First-principles data

- gold rhodium chloride AuRhCl4 [C2/c, No. 15]: DFT-HSE06 calculated E_g (monolayer) 3.33 eV
- WMo2 [P-1]: HISS V/N 15 Å³/atom
- intermetallic PdNiSn2 [P4/mmm, No. 123]: DFT-PBEsol minimum optical phonon frequency ω_min at the Γ point (imaginary modes negative) 72.53 cm-1
- intermetallic MgMnRhCu [I-4m2, No. 119]: DFT-r2SCAN d_NN(Mg–Cu) 2.65 Å, d_NN(Mg–Rh) 2.65 Å, d_NN(Mn–Rh) 2.65 Å
- CdBeSi2As4 [I-4, No. 82]: DFT-r2SCAN r2SCAN gap without SOC 1.44 eV
- UI2Br2 [C2/c, No. 15]: r2SCAN+rVV10 shifted to the HSE06 gap calculated absorption threshold measured from the band-gap energy 0.03 eV, optical absorption edge at 10 μm⁻¹ (direct transitions only) 3.06 eV, absorption coefficient at 589 nm from direct transitions 3.1 per μm, photovoltaic efficiency limit of a 0.5 μm film from direct optical transitions 21.8 %
- yttrium aluminum telluride Y2AlTe [Cmcm, No. 63]: DFT-HSE06 crystallographic density D_x 5.09 g/cm^3, formation energy with respect to competing phases -28 meV per atom
- titanium niobium aluminum carbide TiNbAlC [P63mc, No. 186]: Meep, on r2SCAN extinction ratio of the wire-grid polariser at a wavelength of 365 nm 33.4 dB, pass-axis transmittance of the wire grid at 365 nm 64 %
- Bi in place of Si at the interface of C49-TiSi2(021) on Si(110), 1.19×10¹⁴ per cm²: DFT-r2SCAN (remark: the contact is strongly strained; an idealized interface; this method failed its lab check) energy on the substitutional site in the interior of Si relative to the main interface site 1.60 eV, energy on the substitutional site in the fifth atomic layer of Si relative to the main interface site 1.47 eV, energy at the substitutional site in the third Si atomic layer relative to the main interface site 1.15 eV, energy on the substitutional site in the first atomic layer of Si relative to the main interface site 0.00 eV, substitutional impurity energy on the Si site in the second atomic layer of C49-TiSi2, relative to the main interface site 0.64 eV, E(X_Si, bulk C49-TiSi2) − E(main interface site) 2.23 eV
- magnesium zirconium nitride MgZrN2 [I41/amd, No. 141], substitutional lithium on the magnesium site: DD-RSH-CAM (1-/0) thermodynamic transition level above the valence band edge 0.00 eV, (1-/0) thermodynamic transition level below the conduction band edge 1.75 eV
- L12 PbPd3: vdW-DF-cx E_f -0.3 eV/atom [experimental value: formation enthalpy = -118 kJ/mol (by direct synthesis calorimetry)]
- pyrochlore-type Sc2Si2O7: DFT-r2SCAN mean ε_∞ 4.11